α-MgH2: theory against experiment

Heat capacity at 300 K: calculated: PET-OMAD-S (machine-learned potential) 36 J/(K mol MgH2); r2SCAN 34.2 J/(K mol MgH2); r2SCAN, quasi-harmonic to first order, at constant pressure 35.1 J/(K mol MgH2); LDA 35.82 J/(K mol MgH2); PBEsol 36.15 J/(K mol MgH2) | lab: 35.4 J/(mol K) (heat capacity, 298.15 K, evaluated compilation); 35 J/(mol K) (heat capacity, 298 K); 8.443 cal/(mol K) (heat capacity, 298 K)
Cohesive energy: calculated: RPA, on the r2SCAN structure 2.29 eV/atom; r2SCAN+rVV10 2.44 eV/atom; diffusion Monte Carlo, on the r2SCAN structure 2.35 eV/atom; r2SCAN 2.39 eV/atom; PBE 2.19 eV/atom; diffusion Monte Carlo on cohesion (with LDA's fixed nodes) 2.35 eV/atom; AFQMC, on the r2SCAN structure 2.38 eV/atom | lab: 658.3 kJ/mol, or 2.274 eV per atom (298.15 K, atomisation enthalpy at 298 K); 2.27 eV per atom
Volume: calculated: revPBE+D3 9.6 Å³/atom; LDA 9.708 Å³/atom; PBE 10.23 Å³/atom; HSE06 10.06 Å³/atom; BEEF-vdW 10.4 Å³/atom; PET-OMATPES (a learned potential that was trained on r2SCAN), at its own relaxed structure and not DFT's 10.05 Å³/atom; vdW-DF 10.54 Å³/atom; LAK 10.05 Å³/atom; PBE+D4 9.903 Å³/atom; PBEsol 10.02 Å³/atom; CHGNet 0.3.0 (machine-learned potential) 10.18 Å³/atom; PBE0 10.06 Å³/atom; r2SCAN+D3 9.84 Å³/atom; r2SCAN 10.04 Å³/atom | lab: 10.27 Å³/atom (diffraction)